Computed values

With DFT (PBEsol), we obtain for tetragonal Mo2Al3 (I4/mmm, no. 139) a near-Fermi-level density of states (DOS, window half-width ≈ 0.2 eV) of 0.527 states/eV per atom, a modulus of rigidity (Hill average) of 65.39 GPa, a polycrystalline Young's modulus (Hill) of 171.7 GPa, an elastic modulus C11 of 182.8 GPa, an elastic modulus C12 of 149.4 GPa and an elastic modulus C13 of 113.7 GPa.

Calculations on fcc Cu with DFT (PBEsol) yield a near-Fermi-level density of states (DOS, window half-width ≈ 0.2 eV) of 0.296 states/eV per atom, a mean Fermi speed of 10.97 10⁵ m/s, a modulus of rigidity (Hill average) of 59.17 GPa, a polycrystalline Young's modulus (Hill) of 158.7 GPa, an elastic modulus C12 of 145.9 GPa and an elastic modulus C44 of 92.62 GPa. In experiments on it, the shear modulus is 44.1 GPa (291 K), the Young's modulus is 124 GPa (bulk), the C12 is 121 GPa (fcc, single crystal, 298 K) and the C44 is 75.42 GPa (295 K, reviewed average of published adiabatic measurements).

Calculations on hexagonal close-packed Lu with MS2 yield a near-Fermi-level density of states (DOS, window half-width ≈ 0.2 eV) of 1.609 states/eV per atom and a mean Fermi speed of 3.109 10⁵ m/s.

With DFT (PBE), we obtain for B2 ScCu (Pm-3m) a near-Fermi-level density of states (DOS, window half-width ≈ 0.2 eV) of 0.686 states/eV per atom and a mean Fermi speed of 4.858 10⁵ m/s.

Calculations on rhombohedral MoVC2 (R-3m, no. 166) with SCAN yield a near-Fermi-level density of states (DOS, window half-width ≈ 0.2 eV) of 0.547 states/eV per atom and a mean Fermi speed of 5.346 10⁵ m/s.

With DFT (PBEsol), we obtain for tetragonal Ta3Ru2Al (P4/mmm, no. 123) a near-Fermi-level density of states (DOS, window half-width ≈ 0.2 eV) of 0.692 states/eV per atom, a modulus of rigidity (Hill average) of 85.74 GPa, a polycrystalline Young's modulus (Hill) of 225.4 GPa, an elastic modulus C11 of 403.2 GPa, an elastic modulus C12 of 104.4 GPa and an elastic modulus C13 of 141.7 GPa.

Calculations on Nb2HfCN2 (I4/mmm) with WC yield a near-Fermi-level density of states (DOS, window half-width ≈ 0.2 eV) of 0.399 states/eV per atom.

Calculations on trigonal HfTa2CN2 (P3m1, no. 156) with DFT (r2SCAN) yield a near-Fermi-level density of states (DOS, window half-width ≈ 0.2 eV) of 0.361 states/eV per atom.

With DFT (PBEsol), we obtain for tetragonal TiWRuCu (P4mm, no. 99) a near-Fermi-level density of states (DOS, window half-width ≈ 0.2 eV) of 0.472 states/eV per atom, a mean Fermi speed of 3.701 10⁵ m/s, a modulus of rigidity (Hill average) of 95.85 GPa, a polycrystalline Young's modulus (Hill) of 251.9 GPa, an elastic modulus C11 of 315.8 GPa and an elastic modulus C12 of 199.4 GPa.

Calculations on antifluorite Mg2Sn (Fm-3m, no. 225) (+1% biaxial strain in the (001) plane) with PW91+SOC yield a near-Fermi-level density of states (DOS, window half-width ≈ 0.2 eV) of 0.095 states/eV per atom.

Calculations on cubic K (Im-3m, no. 229) with DFT (LDA) yield a near-Fermi-level density of states (DOS, window half-width ≈ 0.2 eV) of 0.668 states/eV per atom, a mean Fermi speed of 8.568 10⁵ m/s, an intraband plasma frequency ωp (isotropic average) of 4.695 eV and a mean ρ0 × λ over crystal directions of 19.16 10⁻¹⁶ Ω m². Experiment gives it a plasma energy of 3.84 eV (300 K, extrapolated from infrared, Drude fit from infrared).

Calculations on a 2D form of PtTe (two layers, parallel, Te over Pt) with DFT (r2SCAN) yield a near-Fermi-level density of states (DOS, window half-width ≈ 0.2 eV) of 0.526 states/eV per atom.

With DFT (LDA), we obtain for TiMo (Cmme) a near-Fermi-level density of states (DOS, window half-width ≈ 0.2 eV) of 1.371 states/eV per atom.

Calculations on NiCuAl (P3m1) with DFT (LDA) yield a near-Fermi-level density of states (DOS, window half-width ≈ 0.2 eV) of 0.516 states/eV per atom and a mean Fermi speed of 5.127 10⁵ m/s.

Calculations on hexagonal TiP2 (P6/mmm, no. 191) with DFT (LDA) yield a near-Fermi-level density of states (DOS, window half-width ≈ 0.2 eV) of 0.780 states/eV per atom and a mean Fermi speed of 5.117 10⁵ m/s.

With DFT (LDA), we obtain for tetragonal VAlN2 (P-4m2, no. 115) a near-Fermi-level density of states (DOS, window half-width ≈ 0.2 eV) of 0.771 states/eV per atom, a mean Fermi speed of 2.070 10⁵ m/s, a spin polarisation near the Fermi level of 38.46 % and a largest on-site spin moment of 0.895 μB.

Calculations on hcp La with DFT (r2SCAN) yield a near-Fermi-level density of states (DOS, window half-width ≈ 0.2 eV) of 1.684 states/eV per atom and a mean Fermi speed of 3.653 10⁵ m/s.

Calculations on a (1 1 0) slab of rock-salt LuS (Fm-3m, no. 225) (9.4 Å film) with DFT (PBEsol) (remark: doubtful) yield a near-Fermi-level density of states (DOS, window half-width ≈ 0.2 eV) of 0.664 states/eV per atom.

Calculations on tetragonal AlCo2Ag (P4/mmm, no. 123) with DFT (PBEsol) yield a near-Fermi-level density of states (DOS, window half-width ≈ 0.2 eV) of 1.187 states/eV per atom, a mean Fermi speed of 1.863 10⁵ m/s, a spin polarisation near the Fermi level of -78.19 %, a modulus of rigidity (Hill average) of 67.96 GPa, a polycrystalline Young's modulus (Hill) of 180.3 GPa and an elastic modulus C11 of 237.8 GPa.

With DFT (PBEsol), we obtain for C15 LaNi2 a near-Fermi-level density of states (DOS, window half-width ≈ 0.2 eV) of 0.587 states/eV per atom, a modulus of rigidity (Hill average) of 35.06 GPa, a polycrystalline Young's modulus (Hill) of 95.61 GPa, an elastic modulus C11 of 154.9 GPa, an elastic modulus C12 of 97.42 GPa and an elastic modulus C44 of 40.03 GPa.

Calculations on L12 ScAl3 (at 10 GPa) with DFT (PBE) yield a near-Fermi-level density of states (DOS, window half-width ≈ 0.2 eV) of 0.284 states/eV per atom and a mean Fermi speed of 8.190 10⁵ m/s.

With WC, we obtain for tetragonal LaRh2B2C (I4/mmm, no. 139) a near-Fermi-level density of states (DOS, window half-width ≈ 0.2 eV) of 0.384 states/eV per atom.

Calculations on alpha-Zr (P63/mmc) (at 1.5 GPa) with DFT (PBEsol) yield a near-Fermi-level density of states (DOS, window half-width ≈ 0.2 eV) of 1.016 states/eV per atom, a mean Fermi speed of 3.388 10⁵ m/s, a modulus of rigidity (Hill average) of 30.97 GPa, a polycrystalline Young's modulus (Hill) of 84.49 GPa, an elastic modulus C11 of 148.2 GPa and an elastic modulus C12 of 75.18 GPa. Experiment gives Zr (P63/mmc) at ambient pressure a shear modulus of 32.8 GPa, a Young's modulus of 94.5 GPa and a C12 of 72.8 GPa (single crystal, ultrasonic). Experiment gives Zr (hcp, P63/mmc) at ambient pressure a C11 of 143.4 GPa (single crystal, 298 K).

Calculations on orthorhombic MnFe2 (Fmmm, no. 69) with DFT (PBE) yield a near-Fermi-level density of states (DOS, window half-width ≈ 0.2 eV) of 1.154 states/eV per atom, a mean Fermi speed of 3.042 10⁵ m/s, a spin polarisation near the Fermi level of 47.90 % and a largest on-site spin moment of 2.150 μB.

Calculations on hexagonal NbAs (P63/mmc, no. 194) with DFT (PBEsol) yield a near-Fermi-level density of states (DOS, window half-width ≈ 0.2 eV) of 0.492 states/eV per atom, a mean Fermi speed of 2.607 10⁵ m/s, a modulus of rigidity (Hill average) of 63.19 GPa, a polycrystalline Young's modulus (Hill) of 167.9 GPa, an elastic modulus C11 of 208.8 GPa and an elastic modulus C12 of 112.1 GPa.

Calculations on D022 TiAl3 (I4/mmm) (at 9 GPa) with DFT (PBE) yield a near-Fermi-level density of states (DOS, window half-width ≈ 0.2 eV) of 0.408 states/eV per atom and a mean Fermi speed of 4.801 10⁵ m/s.

With DFT (PBEsol), we obtain for cubic MgSc (Pm-3m, no. 221) (on the lattice of MgLa) a near-Fermi-level density of states (DOS, window half-width ≈ 0.2 eV) of 1.429 states/eV per atom, a mean Fermi speed of 3.107 10⁵ m/s, an intraband plasma frequency ωp (isotropic average) of 3.787 eV and a mean ρ0 × λ over crystal directions of 11.75 10⁻¹⁶ Ω m².

Calculations on trigonal MoNbSi (P3m1, no. 156) with DFT (PBE) yield a near-Fermi-level density of states (DOS, window half-width ≈ 0.2 eV) of 0.647 states/eV per atom and a mean Fermi speed of 5.463 10⁵ m/s.

With DFT (LDA), we obtain for the (010) surface of WMo (Cmmm) (9.0 Å film) a near-Fermi-level density of states (DOS, window half-width ≈ 0.2 eV) of 0.883 states/eV per atom.

Calculations on gamma-TiAl (P4/mmm) (at 15 GPa) with DFT (r2SCAN) yield a near-Fermi-level density of states (DOS, window half-width ≈ 0.2 eV) of 0.743 states/eV per atom, a mean Fermi speed of 4.323 10⁵ m/s, an intraband plasma frequency ωp (isotropic average) of 5.378 eV, an ωp (basal plane) of 5.556 eV, a Drude ħω_p (c-axis component) of 5.004 eV and a mean ρ0 × λ over crystal directions of 8.326 10⁻¹⁶ Ω m².

Calculations on tetragonal CaPd2Si2 (I4/mmm, no. 139) (on the lattice of CaNi2Si2) with DFT (PBEsol) yield a near-Fermi-level density of states (DOS, window half-width ≈ 0.2 eV) of 0.531 states/eV per atom, an intraband plasma frequency ωp (isotropic average) of 4.819 eV, an ωp (basal plane) of 4.512 eV, a Drude ħω_p (c-axis component) of 5.380 eV, a mean ρ0 × λ over crystal directions of 11.45 10⁻¹⁶ Ω m² and a resistivity–mean free path product in the basal plane of 11.92 10⁻¹⁶ Ω m².

Calculations on a (0 1 0) slab of orthorhombic NbPt2 (Immm, no. 71) (9.9 Å film) with DFT (PBEsol) yield a near-Fermi-level density of states (DOS, window half-width ≈ 0.2 eV) of 0.839 states/eV per atom.